Pt2Ni (I4/mmm)
functional: PBEsol+DMFT
Sommerfeld coefficient γ: 17.667 mJ/(mol K²)

Ba5P5I3 (C2/m)
functional: r2SCAN+rVV10
energy above the convex hull: 0.0 meV/atom
cohesive energy per atom: 4.07 eV/atom
D(EF): 0.14 per eV per atom
γ_band: 4.3 mJ/(mol K²)
crystallographic density Dx: 4.45 g/cm^3
energy of formation including the spin-orbit interaction: -1.505 eV/atom

Zr4Au3 (I4/mmm)
functional: r2SCAN, harmonic
upper edge divided by lower edge of the lowest-frequency gap in the r2SCAN phonon spectrum (set to 1 without a gap): 1
zero-point energy EZP from r2SCAN phonons: 23.3 meV/atom
S_vib(298 K, r2SCAN): 287.7 J/(mol K)

YHfZn17 (R3m)
functional: r2SCAN
energy above the convex hull: 12 meV/atom
cohesive energy per atom: 2.07 eV/atom
D(EF): 0.18 per eV per atom
γ_band: 8.2 mJ/(mol K²)
crystallographic density Dx: 8.04 g/cm^3
energy of formation including the spin-orbit interaction: -0.202 eV/atom

PdPt2Ag (P4/mmm)
functional: r2SCAN
energy above the convex hull: 49 meV/atom
cohesive energy per atom: 4.59 eV/atom
D(EF): 0.94 per eV per atom
γ_band: 8.84 mJ/(mol K²)
crystallographic density Dx: 16.14 g/cm^3
energy of formation including the spin-orbit interaction: -0.001 eV/atom

TlPt2S3 (P-3m1)
functional: r2SCAN
heat capacity at 50 K and constant volume: 49.8 J/(mol K)
heat capacity at 100 K and constant volume: 82.8 J/(mol K)
heat capacity at 200 K and constant volume: 121.8 J/(mol K)
heat capacity at 298 K and constant volume: 135.6 J/(mol K)
heat capacity at 600 K and constant volume: 145.8 J/(mol K)
heat capacity at 1000 K and constant volume: 148.2 J/(mol K)

BaSc2Sb2O (P4/mmm)
functional: r2SCAN+rVV10
energy above the convex hull: 20 meV/atom
cohesive energy per atom: 5.12 eV/atom
D(EF): 0.15 per eV per atom
γ_band: 2.10 mJ/(mol K²)
crystallographic density Dx: 5.44 g/cm^3
energy of formation including the spin-orbit interaction: -1.938 eV/atom

NiPd (R-3m)
functional: r2SCAN
energy above the convex hull: 49 meV/atom
cohesive energy per atom: 4.34 eV/atom
D(EF): 0.49 per eV per atom
γ_band: 2.32 mJ/(mol K²)
crystallographic density Dx: 10.44 g/cm^3

Pd7Al (Fm-3m)
functional: PBEsol+DMFT
Sommerfeld coefficient γ: 23.848 mJ/(mol K²)

Ni3Sn4 with Pd substituted for 3 of the 9 Ni atoms
functional: r2SCAN
ΔV/V on formation from the elements: -10.3 %
enthalpy of formation: -0.334 eV/atom
E_hull (compound itself excluded from the hull): 0.0019 eV/atom

BaCaMg2Rh (P4/mmm)
functional: r2SCAN
energy above the convex hull: 65 meV/atom
cohesive energy per atom: 2.84 eV/atom
D(EF): 0.57 per eV per atom
γ_band: 6.70 mJ/(mol K²)
crystallographic density Dx: 3.69 g/cm^3

Na2MnInS4 (P2/m)
functional: r2SCAN
energy above the convex hull: 37 meV/atom
cohesive energy per atom: 3.54 eV/atom
D(EF): 0.21 per eV per atom
γ_band: 3.92 mJ/(mol K²)
crystallographic density Dx: 3.60 g/cm^3

RbNaS (P4/nmm)
functional: r2SCAN+rVV10
entropy of lattice vibrations at 50 K: 16.5 J/(mol K)
entropy of lattice vibrations at 100 K: 44.7 J/(mol K)
entropy of lattice vibrations at 200 K: 87.3 J/(mol K)
entropy of lattice vibrations at 298 K: 115.2 J/(mol K)
entropy of lattice vibrations at 600 K: 166.2 J/(mol K)
entropy of lattice vibrations at 1000 K: 204.0 J/(mol K)

Na3Mn2TiSe6 (C2/m)
functional: r2SCAN
energy above the convex hull: 5 meV/atom
cohesive energy per atom: 3.63 eV/atom
D(EF): 0.31 per eV per atom
γ_band: 8.8 mJ/(mol K²)
crystallographic density Dx: 4.48 g/cm^3

Al5Si (Cm)
functional: r2SCAN
energy above the convex hull: 132 meV/atom
cohesive energy per atom: 3.64 eV/atom
D(EF): 0.39 per eV per atom
γ_band: 5.46 mJ/(mol K²)
crystallographic density Dx: 2.89 g/cm^3

Pd7Ge (Fm-3m)
functional: r2SCAN
energy above the convex hull: 48 meV/atom
cohesive energy per atom: 4.26 eV/atom
D(EF): 1.21 per eV per atom
γ_band: 22.88 mJ/(mol K²)
crystallographic density Dx: 11.44 g/cm^3

non-crystalline SiLaON (23.9 at.% Si, 14 at.% La, 48.4 at.% O and 13.7 at.% N)
functional: r2SCAN+rVV10
remark: a learned potential made the glass
lattice vibrational entropy at room temperature: 2.10 k_B per atom
vibrational zero-point energy: 87.4 meV/atom

B5N4As (I-4)
functional: PET-OMAD-S (machine-learned potential)
lowest optical-branch frequency at the BZ center (negative for an imaginary mode): 364.7 1/cm
coefficient of linear expansion at room temperature averaged over the three principal axes: 2.577 ppm/K
α⊥c(300 K): 1.536 ppm/K
c-axis coefficient of thermal expansion (CTE) at room temperature: 4.658 ppm/K
average Grüneisen parameter at room temperature: 0.869
isobaric heat capacity Cp at room temperature: 113.3 J/(mol K)

TiVO4 (Cm)
functional: r2SCAN+U
heat capacity at 50 K and constant volume: 9.0 J/(mol K)
heat capacity at 100 K and constant volume: 36.0 J/(mol K)
heat capacity at 200 K and constant volume: 82.8 J/(mol K)
heat capacity at 298 K and constant volume: 109.2 J/(mol K)
heat capacity at 600 K and constant volume: 136.8 J/(mol K)
heat capacity at 1000 K and constant volume: 144.6 J/(mol K)

FeSi-type PdGa
functional: PBEsol
lowest optical-branch frequency at the BZ center (negative for an imaginary mode): 98.37 1/cm
coefficient of linear expansion at room temperature averaged over the three principal axes: 12.98 ppm/K
average Grüneisen parameter at room temperature: 2.227
isobaric heat capacity Cp at room temperature: 49.26 J/(mol K)
S at 298.15 K: 71.48 J/(mol K)

TiNb3S6 (P6_322)
functional: r2SCAN
energy above the convex hull: 0.0 meV/atom
cohesive energy per atom: 5.64 eV/atom
D(EF): 0.04 per eV per atom
γ_band: 0.9 mJ/(mol K²)
crystallographic density Dx: 4.73 g/cm^3

NiPt9Cu2 (P4/mmm)
functional: r2SCAN
energy above the convex hull: 8 meV/atom
cohesive energy per atom: 5.42 eV/atom
D(EF): 0.80 per eV per atom
γ_band: 22.7 mJ/(mol K²)
crystallographic density Dx: 18.68 g/cm^3
energy of formation including the spin-orbit interaction: -0.107 eV/atom

MoP (P-6m2)
functional: PBEsol+DMFT
Sommerfeld coefficient γ: 2.014 mJ/(mol K²)
expt.: Sommerfeld coefficient 2.38 mJ/(mol K²) (from the heat capacity, on a single crystal)

Ti5Ir6Cu (Immm)
functional: PBEsol+DMFT
Sommerfeld coefficient γ: 19.74 mJ/(mol K²)